Within r2SCAN meta-GGA, the (112) surface plane of GaMn3 (No. 139) is found to have a surface energy of 1.39 J/m².
Ir3Mn (No. 12) was studied in r2SCAN meta-GGA, where its sizes of spin moments (with spin-orbit coupling, Mn) equals 3.59 μB.
Within r2SCAN meta-GGA, Sr2Ni2ZrS5 (C2/m) is found to have a shear modulus of 33.3 GPa, a Young's modulus of 85.0 GPa, a Poisson ratio of 0.27, a density of 4.52 g/cm³, a hydrostatic bulk modulus of 62.5 GPa and a universal anisotropy index of 0.49.
PtMgO3 (No. 161) was studied in r2SCAN meta-GGA, where its mean Bader basin volume (Mg) equals 4.5 Å³, its mean Bader basin volume (Pt) equals 12.9 Å³ and its mean Bader basin volume (O) equals 11.7 Å³.
MnLa3Se6 (No. 36) was studied in r2SCAN+rVV10, where its band centre from the Fermi level (filled shells, Se 4p) equals -1.95 eV.
MoNb (No. 74) was studied in r2SCAN meta-GGA, where its energy of formation equals -0.13 eV per atom.
Sc2Se (No. 63) was studied in r2SCAN meta-GGA, where its plasma energy (a) equals 2.4 eV, its plasma energy (b) equals 3.1 eV and its plasma energy (c) equals 1.5 eV.
Within r2SCAN meta-GGA, Hf2S3 (No. 148) is found to have a reflectance (450 nm) of 16 %, a reflectance (550 nm) of 22 %, a reflectance (633 nm) of 45 % and a reflectance (650 nm) of 46 %.
Within MS-PBEl, V2GeSi3 (Amm2) is found to have an energy of formation of -0.30 eV per atom.
Ac2Sr3N4 (No. 12) was studied in r2SCAN meta-GGA, where its permittivity at 633 nm (ε1) equals 6.9 and its permittivity at 633 nm (ε2) equals 4.7.
Cs2O (No. 62) was studied in r2SCAN+rVV10, where its density equals 4.83 g/cm³, its energy above competing phases equals 36 meV/atom and its cohesive energy equals 2.63 eV/atom. When Cs2O (R-3m) is measured, the density is 4.65 g/cm³ and the cohesive energy is 179.6 kcal/mol.
Within r2SCAN meta-GGA, BaNi3Zn2 (P6/mmm) is found to have an interband ε2 (0.5 eV) of 36, an interband ε2 (0.75 eV) of 29, an interband ε2 (1 eV) of 34, an interband ε2 (1.25 eV) of 32, an interband ε2 (1.5 eV) of 22 and an interband ε2 (2 eV) of 13.
Within r2SCAN meta-GGA, WO3 (P-421m) is found to have an energy above hull of 0.0 meV/atom, a cohesive energy of 6.43 eV/atom, a density of 6.90 g/cm³ and a formation energy with spin-orbit coupling of -2.294 eV/atom. As measured, WO3 (P21/c) has a cohesive energy of 2439.8 kJ/mol, or 6.3217 eV per atom (standard enthalpy of atomisation at 298 K), a density of 7.13 g/cm³ and a formation enthalpy of -843.4 kJ/mol, or -2.185 eV/atom.
Hf5Ge3 (No. 193) was studied in r2SCAN meta-GGA, where its rms displacement along one axis at 298 K (Hf) equals 0.064 Å and its rms displacement along one axis at 298 K (Ge) equals 0.067 Å.
Within r2SCAN meta-GGA, Yb2Ge2O7 (Fd-3m) is found to have a volume of 10.8 Å³ per atom. Experiment gives Yb2Ge2O7 (Fd-3m) a volume of 10.78 Å³/atom (diffraction).
MgTb2Ge2 (No. 127) was studied in r2SCAN meta-GGA, where its ratio of the second-greatest to the greatest of the three principal plasma energies equals 0.72, its share of sunlight that a flat surface absorbs equals 53 %, its transmittance of daylight through a film 10 nm thick equals 23 %, its plasmonic quality −ε1/ε2 at 555 nm equals 0.00, its reflectance at 555 nm equals 48 % and its contrast of the reflectance between polarisations at 555 nm equals 7 points.
Within HSE06 hybrid DFT, SrCaZnSn (F-43m) is found to have a calculated band gap of 0.20 eV.
Within r2SCAN meta-GGA, the (210) surface plane of CNCl (No. 59) is found to have a surface energy of 0.04 J/m².
Within r2SCAN meta-GGA, PtLa2O4 (No. 64) is found to have an electronic permittivity of 6.71, an ionic permittivity of 10.9, a refractive index of 2.59, a birefringence of 0.609, a reflectance below the gap of 0.196 and an electronic polarisability of 16.7 Å³ per formula unit.
Within r2SCAN meta-GGA, VFeIr6 (P4/mmm) is found to have a field gradient Vzz (V) of 0.09 ×10²¹ V/m², a quadrupole coupling size (V) of 0.111 MHz, a highest NQR line (V) of 0.022 MHz and a field gradient Vzz (Fe) of -0.92 ×10²¹ V/m².
Within r2SCAN meta-GGA, Ge13Si18P (Pm) is found to have a plasma frequency of 1.62 eV, a rms Fermi velocity of 4.79 ×10⁵ m/s, a resistivity times mean free path of 105 ×10⁻¹⁶ Ω m², a lowest plasma frequency of 0.51 eV, a highest plasma frequency of 2.37 eV and a resistivity times mean free path along best axis of 62.0 ×10⁻¹⁶ Ω m².
Within r2SCAN+SOC, conduction electrons in D024 Pt3Ti (remark: The undoped crystal's own electrons and holes change the coefficient by 10 μV/K or more up to 10²¹ per cm³ at 300 K, up to 10²¹ at 600 K and up to 10²¹ at 900 K, and the second set's often at heavier doping and lower temperature too. Those values, of which some even have their sign reversed, hang on the overlap, and on giving electrons and holes the same relaxation time. HSE06 gives these bands no gap) is found to have a highest power factor over relaxation time (300 K) of 4.1 ×10¹⁰ W/(m K² s) and a highest power factor over relaxation time (600 K) of 2.4 ×10¹⁰ W/(m K² s).
PdNb2Hf (No. 99) was studied in r2SCAN meta-GGA, where its unscreened plasma energy of free electrons equals 4.57 eV, its least unscreened plasma energy over polarisations equals 3.83 eV, its lowest plasmon equals 12.74 eV, its plasmonic quality −ε1/ε2 at 633 nm equals 0.26, its sunlight absorbed by an opaque piece equals 35 % and its daylight through a 10 nm film equals 18 %.
Li6Cu7 (R-3m) was studied in r2SCAN meta-GGA, where its bulk modulus equals 60 GPa.
Within r2SCAN meta-GGA, PtCs2TeO6 (No. 164) is found to have a distance to the next valence band of 0.00 eV.
CoLaSi2 (No. 166) was studied in r2SCAN meta-GGA, where its mean Bader charge (La) equals 1.38 e, its mean Bader charge (Co) equals -0.81 e and its mean Bader charge (Si) equals -0.29 e.
Within r2SCAN meta-GGA, Fe3Co (P2/m) is found to have a unscreened plasma energy of free electrons of 6.33 eV, a least unscreened plasma energy over polarisations of 6.17 eV, a lowest plasmon of 7.04 eV, a plasmonic quality −ε1/ε2 at 633 nm of 0.13, a sunlight absorbed by an opaque piece of 37 % and a daylight through a 10 nm film of 23 %.
ThOSe (No. 129) was studied in r2SCAN meta-GGA, where its strongest infrared line equals 279 cm-1, its strongest infrared line's intensity equals 1267 km/mol, its total infrared intensity equals 2753 km/mol and its highest polar longitudinal frequency equals 560 cm-1.
Al2CuIr2FeTi2 (No. 115) was studied in r2SCAN meta-GGA, where its density equals 9.91 g/cm³.
Within r2SCAN+rVV10, CsAgPaSe3 (Cmcm) is found to have a net moment of 0.00 μB per atom.
Within r2SCAN+rVV10, Ba2CuO2Cl (R-3m) is found to have a bulk modulus of 50 GPa.
RaCrAs2O8 (No. 12) was studied in r2SCAN+U, where its distance to the next valence band of its spin equals 0.24 eV.